We ran DFT (r2SCAN) on a MgBeSi2P4(101) slab (space group I-4, no. 82) (outermost layer a half-occupied layer of Mg, subsurface P and Be, from the bulk band edges) and found that its surface EA is 3.7 eV.
We ran r2SCAN+D3(BJ) on the neutral In vacancy (site 4 of 7) in In7GaSe6S2 (space group P1, no. 1) (32-atom cell, from the pure elements) and found that its formation energy E_f is 2.7 eV.
When N on O's site next to N on O's site in InGaZnO4 (space group P2/m) (an ordered alloy) is calculated with PBE0, the (2+/+) thermodynamic transition level above the valence band edge is 2.43 eV, the (+/−) thermodynamic transition level above the valence band edge is 2.53 eV and the (−/2−) thermodynamic transition level above the valence band edge is 2.72 eV.
When an AlCr(BO3)2(11-2) slab (space group C2/m, no. 12) is calculated with DFT (r2SCAN), the surface formation energy is 1.2 J/m².
When RhTi3Te6 (space group R-3) is calculated with DFT (r2SCAN), the Rh–Te nearest-neighbor distance is 2.72 angstrom and the Ti–Te nearest-neighbor distance is 2.76 angstrom.
We ran DFT (r2SCAN) on Hf6RuSb2 (space group P-62m, no. 189) and found that its zz component of the Ru electric-field-gradient tensor in its principal axis system is 18.1 ×10²¹ V/m², its EFG asymmetry (Ru) is 0.00, its magnitude of C_Q(Ru) is 202 MHz, its highest-frequency Ru NQR line is 60.5 MHz, its zz component of the Sb electric-field-gradient tensor in its principal axis system is -2.72 ×10²¹ V/m² and its EFG asymmetry (Sb) is 0.00.
When P6/mmm TiB2(10-12) on I-42m Cu2CdGeTe4(001) is calculated with r2SCAN+rVV10, the shortest nearest-neighbour distance across the interface is 2.07 angstrom and the interfacial dipole energy is -1.20 eV.
We ran r2SCAN+rVV10 on C11H17CoNO7S2 (space group C2/c) and found that its magnitude of C_Q(Co) is 156 MHz, its highest-frequency Co NQR line is 32.8 MHz, its zz component of the S electric-field-gradient tensor in its principal axis system is -20.3 ×10²¹ V/m², its EFG asymmetry (S) is 0.39, its magnitude of C_Q(S) is 34.1 MHz and its highest-frequency S NQR line is 17.5 MHz.
We ran DFT (r2SCAN) on Ta2VMn (space group P4/mmm) and found that its bare Drude plasma energy is 4.89 eV, its smallest eigenvalue of the unscreened plasma frequency tensor is 4.49 eV, its lowest volume plasmon energy E_p is 20.98 eV, its solar absorptance at zero transmittance is 40 %, its VLT (10 nm film) is 19 % and its bandwidth of hyperbolic dispersion is 0.00 eV.
We ran DFT (r2SCAN) on Cs2Zn3GeSb4 (space group C222) and found that its D_calc is 5.36 g cm⁻³, its decomposition energy ΔE_d (compound minus competing phases) is 39 meV per atom, its cohesive energy E_c is 2.28 eV per atom and its density of states at the Fermi energy is 0.31 per eV per atom.
When In3AlP3Sb (space group R3m, no. 160) (+1.12% shear strain between [0001] and [11-20]) is calculated with DFT (PBEsol), the lowest ω_opt(Γ) (< 0 if imaginary) is 31.33 cm^-1.
When bismuth nickelate (space group R-3, no. 148) is calculated with r2SCAN+U, the oxygen 2p occupation number per atom is 5.0 and the O 2p-band center vs. E_F (occupied states) is -3.56 eV.
We ran r2SCAN+U on ferberite (FeWO4) (space group P2/c) (remark: Two compounds that might be among its lowest competing phases, W8O21 (from the Materials Project, space group Pbam, with 116 atoms in its primitive cell) and W25O73 (from the Materials Project, space group P2/c, with 196 atoms in its primitive cell), went uncalculated, so the energy above the hull may be too low) and found that its hull distance is 0.0 meV per atom.
We ran hybrid DFT (HSE06) on yttrium fluoroselenide (space group P-6m2, no. 187) and found that its calculated direct band gap is 2.31 eV, its calculated E_g (with SOC) is 2.17 eV and its calculated minimum vertical band gap in the presence of SOC is 2.17 eV.
We ran DFT (r2SCAN) on Ta4CoNi (space group P4/mcc) and found that its DOS at the Fermi level is 0.98 per eV per atom.
We ran r2SCAN + SOC on electron transport in monoclinic lithium metatitanate and found that its largest ratio of power factor to scattering time at 300 K is 13 ×10¹⁰ W/(m K² s), its largest ratio of power factor to scattering time at 600 K is 21 ×10¹⁰ W/(m K² s) and its largest ratio of power factor to scattering time at 900 K is 24 ×10¹⁰ W/(m K² s).
When glassy S-Se-Ga (38 at.% Se and 16 at.% Ga, balance S) is calculated with r2SCAN with HSE06's shift (remark: a learned potential made the glass), the refractive index at a wavelength of 1550 nm is 2.449.
We ran DFT (r2SCAN) on La2BiH3 (space group C2/m, no. 12) and found that its hull distance is 11 meV per atom, its cohesive energy E_c is 3.74 eV per atom, its D_calc is 7.00 g cm⁻³ and its heat of formation with spin-orbit effects included is -0.877 eV per atom.
When C13H14O3S (space group P-1, no. 2) is calculated with r2SCAN+rVV10, the carbon 2p occupation number per atom is 2.8, the occupied C 2p band center relative to the valence band maximum is -5.06 eV, the hydrogen 1s occupation number per atom is 0.7, the occupied H 1s band center relative to the valence band maximum is -5.65 eV, the oxygen 2p occupation number per atom is 4.5 and the occupied O 2p band center relative to the valence band maximum is -5.19 eV.
When Nb4B2SnTe (space group P-6m2) is calculated with hybrid DFT (HSE06), the average volume per atom is 16 Å³/atom.
We ran hybrid DFT (HSE06) on Sr-site Li in tetragonal strontium titanate (remark: By its imaginary polar vibration the perfect crystal would distort at 0 K, and these numbers are for the undistorted form) and found that its (+/−) thermodynamic transition level above the valence band edge is 0.66 eV and its (+/−) thermodynamic transition level below the conduction band edge is 2.73 eV.
We ran DFT (r2SCAN) on L10 NiCu and found that its r.m.s. amplitude of thermal vibration of Ni along the c-axis at T = 298 K is 0.071 angstrom, its √⟨u_⊥c²⟩ of Ni at 298 K is 0.074 angstrom, its r.m.s. amplitude of thermal vibration of Cu along the c-axis at T = 298 K is 0.071 angstrom and its √⟨u_⊥c²⟩ of Cu at 298 K is 0.071 angstrom.
We ran DFT (r2SCAN) on MgIr2Zn3Si2 (space group P3m1, no. 156) and found that its ρλ figure of merit along the worst transport axis is 179 ×10⁻¹⁶ Ω m².
When Hf2TiSiC4 (space group P3m1, no. 156) (P3m1 order with 10% unlike pairs) is calculated with PET-OMat-S (machine-learned potential), the average volume per atom is 14 Å³/atom.
We ran DFT (r2SCAN) on Nb12Pt3In (space group Pmmm, no. 47) and found that its ρλ figure of merit along the worst transport axis is 21.1 ×10⁻¹⁶ Ω m².
We ran DFT (r2SCAN) on a Zr3Si2/Si(111) Schottky contact, with segregated O and found that its energy per unit interface area is -0.69 J/m².
When nickel is calculated with DFT (r2SCAN), the interband ε_2 at 0.5 eV is 30, the interband ε_2 at 0.75 eV is 26, the interband ε_2 at 1 eV is 24, the interband ε_2 at 1.25 eV is 34, the interband ε_2 at 1.5 eV is 28 and the interband ε_2 at 2 eV is 22.
When the Bi 4f level in tetragonal β-bismuth oxide (reference: bismuth, in space group 166) is calculated with DFT (r2SCAN), the core-level binding energy referenced to the VBM is 156.97 eV, the BE shift is -0.03 eV, the initial-state term of the binding energy shift ΔE_B is -1.20 eV and the final-state screening contribution to the chemical shift is 1.18 eV.
When an InAs1−xPx (x = 0.75)/InP heterostructure on InP(001) is calculated with HSE06 + SOC, the conduction-band offset (InP minus InAs0.25P0.75) is 0.115 eV, the valence-band offset (InAs0.25P0.75 minus InP) is 0.176 eV, the calculated band gap E_g of InAs0.25P0.75 is 1.094 eV and the calculated band gap E_g of InP is 1.384 eV.
When HfZrGeC (space group P-6m2) is calculated with DFT (r2SCAN), the volume-normalised absorption cross-section of a small spherical particle in water over 400–700 nm is 14 μm²/μm³ and the volume-normalised absorption cross-section of a small spherical particle in water over 700–1350 nm is 6.6 μm²/μm³.
When glassy Si24.7B12.2O54.3N8.8 is calculated with r2SCAN+rVV10 (remark: a learned potential made the glass), the phonon heat capacity C_v(100 K) in the harmonic approximation is 0.264 kJ/(kg K), the phonon heat capacity C_v(150 K) in the harmonic approximation is 0.416 kJ/(kg K), the phonon heat capacity C_v(200 K) in the harmonic approximation is 0.550 kJ/(kg K), the phonon heat capacity C_v(250 K) in the harmonic approximation is 0.666 kJ/(kg K), the phonon heat capacity C_v(300 K) in the harmonic approximation is 0.766 kJ/(kg K) and the phonon heat capacity C_v(400 K) in the harmonic approximation is 0.923 kJ/(kg K).
When a Zr2SeS3(001) slab (space group Pmn2_1, no. 31) (outermost layer Se, subsurface S, from the bulk band edges) is calculated with hybrid DFT (HSE06), the surface EA is 5.2 eV.